DFT results

crystal, space group, system, measured, method, remark, result
La3CrAlS7, "P6_3, no. 173", "As_S (site 1 of 3), 1 of 14 replaced", -, HSE, "doubtful: the run may have ended in a false, metastable or unconverged electronic or spin state", theoretical E_gap (HOMO-LUMO) 0.000 eV
Gd2O3, "R-3c, no. 167", -, "Gd2O3 (C2/m): Debye temperature 362 K (polycrystal, from elastic constants, sonic resonance)", r²SCAN, -, bulk modulus divided by modulus of rigidity 2.35; longitudinal acoustic velocity 5.23 km/s; sound velocity v_T (shear mode) 2.73 km/s; mean sound velocity v_m 3.05 km/s; Debye temp. 366 K; minimum lattice contribution to the thermal conductivity 0.96 W m-1 K-1
Mg2Pd, I41/amd, "neutral Pd vacancy, 48-atom cell, Mg-rich", -, PET-OMAD-S (machine-learned potential), -, defect formation energy 0.35 eV
Mg2C3, "C2/m, no. 12", -, "density 2.58 g/cm³ (β, monoclinic)", r²SCAN, -, density 2.59 g/cm³; formation energy with respect to competing phases 112 meV per atom; atomisation energy per atom 5.14 eV/atom
LiGaAs4(101) slab, "P4_1, no. 76", -, -, r²SCAN, may be polar, E_surf 0.61 J m-2
La5NiZn2, "Pbam, no. 55", -, -, r²SCAN, -, absolute value of the nuclear quadrupole coupling constant of zinc 9.02 MHz; highest Zn NQR frequency 2.71 MHz
C2H18CdN2O12S2, "P-1, no. 2", -, -, r2SCAN+rVV10, -, effective electron mass at 6° to the [101] direction 0.68 mₑ; electron effective mass m* along a direction tilted 18° from the reciprocal axis b* 0.82 mₑ; effective electron mass at 17° to the [10−1] direction 1.1 mₑ
TaNb5N6, R32, -, -, r²SCAN, -, DOS near E_F (about ±0.4 eV) 0.113 states/eV per atom
MgHfCoPt, "F-43m, no. 216", -, -, r²SCAN, -, formation energy from the elements -0.68 eV/atom
HfNb3O6, R-3, -, -, r²SCAN, -, 11 component of the elastic stiffness tensor in Voigt notation 245 GPa; 12 component of the elastic stiffness tensor in Voigt notation 114 GPa; 13 component of the elastic stiffness tensor in Voigt notation 104 GPa; 33 component of the elastic stiffness tensor in Voigt notation 234 GPa; 44 component of the elastic stiffness tensor in Voigt notation 87.4 GPa; 14 component of the elastic stiffness tensor in Voigt notation 23.9 GPa
4H-SiC, "P6_3mc, no. 186", Ti_Si-O_C pair, -, HSE, -, "complex binding energy (Fermi level at the valence band maximum, isolated defects minus complex) 0.89 eV; complex binding energy (Fermi level in the middle of the gap, isolated defects minus complex) 0.89 eV; complex binding energy (Fermi level at the conduction band minimum, isolated defects minus complex) 1.89 eV; complex binding energy (neutral pair from neutral constituents, isolated defects minus complex) 1.49 eV"
Ti2WIn, "P4/mmm, no. 123", -, -, r²SCAN, -, D(E_F) with spin-orbit interaction 0.62 per eV per atom
Mo2TeSe3, "P3m1, no. 156", -, -, r2SCAN+rVV10, -, average on-site force constant of Mo 322 N/m; average on-site force constant of Te 180 N/m; average on-site force constant of Se 181 N/m
C8H8Br2CdN2S2, "P-1, no. 2", -, -, r2SCAN+rVV10, -, ΔE_hull 222 meV per atom; atomisation energy per atom 4.52 eV/atom; density 2.56 g/cm³
Ag2Pb3Br8, "C2/m, no. 12", -, -, r2SCAN+rVV10, -, average Bader volume per Ag atom 22.4 Å^3; average Bader volume per Pb atom 25.4 Å^3; average Bader volume per Br atom 37.5 Å^3
Ca4LaPd2, "P2_1/m, no. 11", -, -, r²SCAN, -, "free-carrier plasma frequency 2.30 eV; √⟨v_F²⟩ 2.67 ×10⁵ m/s; ρλ 26.9 ×10⁻¹⁶ Ω m²; ω_p,min 2.05 eV; plasma frequency along the direction where it is highest 2.63 eV; resistivity–mean free path product along the best axis 21.3 ×10⁻¹⁶ Ω m²"
AlGaTe3, "P2_1/m, no. 11", -, -, LDA, -, cell volume per atom 30.5 Å3/atom
UCr6P4(11-20) slab, "P-6m2, no. 187", terminated by P over 2 Cr, -, r²SCAN, -, "Cr magnetic moment (topmost sites, within atomic spheres) 3.12 Bohr magnetons; U magnetic moment (topmost sites, within atomic spheres) 2.27 Bohr magnetons"
C16H15NO3S2, P-1, "F on O's site, site 2i at 0.31 0.59 0.28", -, HSE, -, (+/0) charge transition level above the VBM 0.73 eV; (+/0) charge transition level below the CBM 2.62 eV; (0/-) charge transition level above the VBM 0.89 eV; (0/-) charge transition level below the CBM 2.45 eV
La4PdPt2, "C2/m, no. 12", -, -, r²SCAN, -, La 5d projected DOS at the Fermi level (states/eV per La atom) 0.72; La 4f projected DOS at the Fermi level (states/eV per La atom) 0.077; Pd 4d projected DOS at the Fermi level (states/eV per Pd atom) 0.079; Pt 5d projected DOS at the Fermi level (states/eV per Pt atom) 0.055
La3ZnGa3Ge2, "P-62m, no. 189", -, -, r²SCAN, -, Ge 4p projected DOS at the Fermi level (states/eV per Ge atom) 0.15
W2Rh3Ir3, "Pm, no. 6", -, -, r²SCAN, -, reflectance at 450 nm 63 %; reflectance at 550 nm 61 %; reflectance at 633 nm 60 %; reflectance at 650 nm 59 %
AcGaO3, "R-3c, no. 167", V_O^0, -, r²SCAN, -, change in net magnetic moment per vacancy 0.00 Bohr magnetons
hexagonal BN(0001) with a rhombohedral Al4C3(0001) overlayer, -, -, -, r2SCAN+rVV10, -, work of separation 0.374 J m-2; shortest nearest-neighbor distance across the interface 3.50 Å; interface dipole Δ 0.369 eV
LiPuBr3, "P2_1/m, no. 11", -, -, r2SCAN+rVV10, -, magnetisation μ_0M 0.48 T
Zr4AlGeC2, "P-6m2, no. 187", -, -, r²SCAN, -, compression modulus 141 GPa
B8O, "Cm, no. 8", -, -, r²SCAN, -, shear modulus 200 GPa; Young's modulus E 458 GPa; negative ratio of transverse to axial strain 0.15; density 2.57 g/cm³; bulk modulus 216 GPa; universal anisotropy index A^U 0.12
La2Pt3, "Cmce, no. 64", -, -, r²SCAN, -, quadrupole asymmetry parameter for lanthanum 1; absolute value of the nuclear quadrupole coupling constant of lanthanum 24.9 MHz; highest La NQR frequency 4.76 MHz
CsLuSe2, "P6_3/mmc, no. 194", -, -, r2SCAN+rVV10 shifted to the HSE06 gap, -, long-wavelength refractive index 2.31; ion-clamped dielectric constant 5.34; refractive index at 589 nm 2.45; long-wavelength refractive-index anisotropy 0.054; Δn at 589 nm 0.075; Abbe number 12
Sc2MnTeO8, "Cmmm, no. 65", ferromagnetic, -, r2SCAN+rVV10, -, net magnetization 0.25 Bohr magnetons per atom
Bi3O4I, P4/mmm, -, -, LAK, -, hole effective mass (harmonic mean over directions) 0.791 mₑ
KLiBaBr4, "P2_1/m, no. 11", -, -, r2SCAN+rVV10, -, energy separation between the two highest valence bands 0.00 eV